DFT results

Compound	Symmetry	System	Method	Remark	Result	lab value
BN	-	(10-10) slab, ~9 Å thick	SCAN	-	electron affinity 2.37 eV	-
KNa2SbS4	I-42m	(001) surface, 11.7 Å film	DFT (PBEsol)	-	surface electron affinity 3.93 eV	-
1T-HfSe2	-	ultrathin sheet, 1 ML	DFT-LDA	-	surface electron affinity 5.27 eV	-
wurtzite CdSe (10-10) surface	P6_3mc	thickness t = 7.4 Å	HSE06@PBE	-	surface electron affinity 4.09 eV	CdSe (P63mc): surface electron affinity 4.87 eV (photoemission ionisation energy minus band gap)
trigonal SnSi3 (11-20) surface	P3m1	d_slab = 4.0 Å, hydrogen termination	HSEsol	-	surface electron affinity 2.53 eV	-
Al3GaTe4	-	ultrathin sheet	PBE0@PBE	-	electron affinity 2.92 eV	-
HfZrO4 (001) surface	P2_1	thickness t = 15.6 Å	WC	-	surface electron affinity 0.85 eV	-
orthorhombic CrVO4	Cmcm	(110) surface, 9.2 Å film	DFT (PBE)	-	surface electron affinity 4.41 eV	-
TiO2-II (100) surface	Pbcn	thickness t = 11.3 Å	DFT (PBE)	-	surface electron affinity 5.28 eV	TiO2 (rutile, P42/mnm): surface electron affinity 3.9 eV (approximate)
ZrS2	-	ultrathin sheet, bilayer, parallel stacking, S over S	rev-vdW-DF2	-	electron affinity 5.57 eV	-
Ga3AsSb2	Imm2	(100) surface, 4.2 Å film	DFT (PBEsol)	-	surface electron affinity 3.88 eV	-
AlN	F-43m	(110) surface, 7.8 Å film	WC	-	surface electron affinity 3.19 eV	AlN (phase not stated): surface electron affinity 1.9 eV (clean surface, approximate)
cubic NaH (001) surface	Fm-3m	thickness t = 16.8 Å	r2SCAN meta-GGA	-	surface electron affinity 0.58 eV	-
ScTeCl	-	ultrathin sheet, uniaxial strain of -1% parallel to the shortest primitive vector	r2SCAN+rVV10	-	electron affinity 4.94 eV	-
CdMg3O4	-	sheet	RPBE	doubtful	electron affinity 2.90 eV	-
orthorhombic Cd5Se3Te2 (100) surface	Imm2	thickness t = 4.5 Å	DFT (PBE)	-	surface electron affinity 3.71 eV	-